Computed values

| formula | space group | case | method | remark | result | expt. |
|---|---|---|---|---|---|---|
| CuAlTeSe | Cc, monoclinic | Cu on the Al site | HSE06 hybrid DFT | - | (−1/0) acceptor level above the valence band 0.32 eV; (−1/0) acceptor level below the conduction band 1.84 eV; (−2/−1) double acceptor level above the valence band 0.94 eV; (−2/−1) double acceptor level below the conduction band 1.22 eV | - |
| cubic NiMnSb(110) grown on cubic TiCoSb(110) | - | - | r2SCAN+rVV10 | this method failed a lab check: work of separation | work of separation 3.58 J/m² | - |
| Ca2La3Pd2 | C2/m, monoclinic | - | r2SCAN meta-GGA | - | cell volume per atom 31.9 Å³/atom | - |
| K2YO6I | Fm-3m, cubic | - | r2SCAN+D3(BJ)-ATM | - | min. optical phonon freq. at Γ (imag. as negative) 104.8 cm-1; relative permittivity εr (electronic contribution, averaged over directions) 3.414; mean long-wavelength refractive index 1.848; refractive index difference ne − no 0.000 | - |
| Ba2PrSbO6 | R-3, rhombohedral | - | r2SCAN shifted to the HSE06 gap | - | ordinary index no at 589 nm (E ⊥ c) 1.98; real part of the refractive index for E ∥ c at 589 nm 1.96 | - |
| RbKThCl6 | P-31c, trigonal | - | r2SCAN+rVV10 | - | in-plane (ab) hole effective mass 16 m_0; hole effective mass along c 4.3 m_0 | - |
| C10H6O6 | C2/c, monoclinic | - | r2SCAN+D3(BJ) | - | CBM effective mass 3.37 m_0 | - |
| HfO2 | Pca2_1, orthorhombic | complex formed by Sr on the Hf site and Ti on the Hf site | r2SCAN meta-GGA | the host may rearrange around Sr_Hf–Ti_Hf(+1); the host may rearrange around Sr_Hf–Ti_Hf(0) | (0/+1) donor level above the valence band -0.01 eV | - |
| BaCaZnS3 | Cmcm, orthorhombic | neutral interstitial S, relative to the pure elements, supercell of 36 atoms | r2SCAN meta-GGA | - | formation enthalpy 1.30 eV | - |
| Tb2Cu(SO4)2(OH)4 | P2_1/c, monoclinic | - | r2SCAN meta-GGA | - | mean vibrational wavenumber of the Tb sublattice 136 cm-1; mean vibrational wavenumber of the Cu sublattice 209 cm-1; mean vibrational wavenumber of the H sublattice 1681 cm-1; mean vibrational wavenumber of the S sublattice 688 cm-1; mean vibrational wavenumber of the O sublattice 489 cm-1 | - |
| CPO2NF2 | I-4, tetragonal | - | r2SCAN+rVV10 | - | cell volume per atom 13.8 Å³/atom | volume = 14.95 Å³/atom (135 K, diffraction) |
| K7PaP4 | Pmn2_1, orthorhombic | - | r2SCAN+rVV10 | - | main component Vzz of the EFG tensor at Pa 14.8 ×10²¹ V/m²; ηQ(Pa) 0.26 | - |
| CaNi2Si | P6_3/mmc, hexagonal | - | r2SCAN meta-GGA | - | Ca-3d N(EF) per eV per Ca atom 0.27; Ni-3d N(EF) per eV per Ni atom 0.52; Si-3p N(EF) per eV per Si atom 0.42 | - |
| interface between Ta0.9Nb0.1O2.5 and 4H-SiC | - | - | r2SCAN meta-GGA | a learned potential made the glass | ρ (insulator) 6.322 g/cm³; ε_inf (insulator) 3.926 | - |
| vacancy-ordered double perovskite Cs2TeBr6 | Fm-3m | - | HSE06 hybrid DFT | - | calculated lowest direct bandgap 3.05 eV | - |
| Y2VO4(PO4) | I-4m2, tetragonal | at T = 300 K | r2SCAN meta-GGA | - | lattice thermal conductivity 9.1 W/m-K; isotopically pure lattice thermal conductivity 9.1 W/m-K; phonon thermal conductivity for a grain size of 100 nm 6.2 W/m-K; lattice contribution to the thermal diffusivity 4.0 mm²/s; isochoric volumetric heat capacity 2.29 MJ/(m³ K); heat-capacity-weighted anharmonic linewidth (% of frequency) 1.3 | - |